Crystal  Symmetry  expt.  Method  Volume [Å³/atom]
CoIn2  Fm-3m  CoIn2 (Fddd): volume 18.46 Å³/atom (diffraction)  DFT (PBEsol)  19.0